Computed values

| compound | space group | theory | result | experiment |
|---|---|---|---|---|
| monoclinic Ga<sub>4</sub>SnSe<sub>7</sub> | Pc | HSE | V/N 27.1 Å³ per atom | volume = 26.25 Å³/atom (293 K, diffraction) |
| tetragonal Ta<sub>3</sub>W | P4/mmm | r²SCAN | ρ(300 K) 11.0 uOhm cm | - |